DFT results

- CuCrO2 (R-3m): a learned potential, at 300 K with vibrations, on a structure that the potential relaxed and DFT didn't volume at 300 K with vibrations by a learned potential 10.93 Å³ per atom [lab value: volume 10.91 Å³/atom (diffraction)]
- LaNiAsN (P4/nmm, #129): a learned potential, at 300 K with vibrations, on a structure that the potential relaxed and DFT didn't volume at 300 K with vibrations by a learned potential 15.89 Å³ per atom
- Na3TbCd2Pb2 (Fmm2): a learned potential, at 300 K with vibrations, on a structure that the potential relaxed and DFT didn't volume at 300 K with vibrations by a learned potential 26.25 Å³ per atom
- Ca₅Pd₆Ge₆ (Im-3m, #229): a learned potential, at 300 K with vibrations, on a structure that the potential relaxed and DFT didn't volume at 300 K with vibrations by a learned potential 19.78 Å³ per atom [lab value: volume 19.88 Å³/atom (293 K, diffraction)]
- Co₃RuAs₁₂ (R-3, #148): a learned potential, at 300 K with vibrations, on a structure that the potential relaxed and DFT didn't volume at 300 K with vibrations by a learned potential 17.70 Å³ per atom
- Li5Pt6P6 (Im-3m): a learned potential, at 300 K with vibrations, on a structure that the potential relaxed and DFT didn't volume at 300 K with vibrations by a learned potential 14.97 Å³ per atom
- Zr₅Ir₃S (P6₃/mcm, #193): a learned potential, at 300 K with vibrations, on a structure that the potential relaxed and DFT didn't volume at 300 K with vibrations by a learned potential 18.27 Å³ per atom
- CaCo6Ni6B6 (R-3m): a learned potential, at 300 K with vibrations, on a structure that the potential relaxed and DFT didn't volume at 300 K with vibrations by a learned potential 10.00 Å³ per atom
- Ir₅CuZn₂B₂ (P4/mbm, #127): a learned potential, at 300 K with vibrations, on a structure that the potential relaxed and DFT didn't volume at 300 K with vibrations by a learned potential 12.45 Å³ per atom
- LaPdGe (Pnma): a learned potential, at 300 K with vibrations, on a structure that the potential relaxed and DFT didn't volume at 300 K with vibrations by a learned potential 21.62 Å³ per atom
- La₂Hg₆Cd₈Zn₃ (R-3m, #166): a learned potential, at 300 K with vibrations, on a structure that the potential relaxed and DFT didn't volume at 300 K with vibrations by a learned potential 21.50 Å³ per atom
- Ti₃W₂Ga₃H (P6₃/mcm, #193): a learned potential, at 300 K with vibrations, on a structure that the potential relaxed and DFT didn't volume at 300 K with vibrations by a learned potential 14.43 Å³ per atom
- LaCrTeO₆ (P-31c, #163): a learned potential, at 300 K with vibrations, on a structure that the potential relaxed and DFT didn't volume at 300 K with vibrations by a learned potential 13.30 Å³ per atom
- CaCu₃Co₄O₁₂ (Im-3, #204): a learned potential, at 300 K with vibrations, on a structure that the potential relaxed and DFT didn't volume at 300 K with vibrations by a learned potential 8.93 Å³ per atom